DFT results

| Formula | Space group | System | Theory | Result | expt. |
|---|---|---|---|---|---|
| LaAu2Zn3 | P6/mmm | - | DFT (r2SCAN) | Bader partial charge averaged over La sites 1.55 e; Bader partial charge averaged over Au sites -0.91 e; Bader partial charge averaged over Zn sites 0.09 e | - |
| Al3O3(PO4) | R3m | - | hybrid DFT (HSE06) | V/N 10.1 A^3/atom | - |
| W(PO4)F | C2/c | at 600 K | r2SCAN+U | median phonon MFP for thermal transport 5.2 nm; median vg of heat-carrying phonons 2.4 km/s; median τph (heat carriers) 2.4 ps | - |
| CeCu2Si2 | I4/mmm, #139 | - | MS1 | V/N 15.8 A^3/atom | volume = 16.59 Å³/atom (198 K, diffraction) |
| TaRhIrGa | I-4m2 | - | DFT (r2SCAN) | Vzz at the Ta nucleus -8.84 ×10²¹ V/m²; quadrupole asymmetry parameter for tantalum 0.00; magnitude of the Ta quadrupole coupling constant 678 MHz; frequency of the uppermost Ta NQR line 145 MHz; Vzz at the Rh nucleus -2.57 ×10²¹ V/m²; quadrupole asymmetry parameter for rhodium 0.00 | - |
| Ca2Ag4InSn3 | P-4m2, #115 | - | DFT (r2SCAN) | optical reflectivity R at 450 nm 48 %; optical reflectivity R at 550 nm 48 %; optical reflectivity R at 633 nm 59 %; optical reflectivity R at 650 nm 61 % | - |
| Hf2Zr3N4 | P-3m1, #164 | at 3 GPa | DFT (r2SCAN) | V/N 13.0 A^3/atom | - |
| Zr2AgNi3In2 | P-4m2, #115 | +3% uniaxial strain along [001] | r2SCAN+SOC | density of electronic states g(E) within roughly 0.2 eV on either side of the Fermi level 0.641 states/eV per atom | - |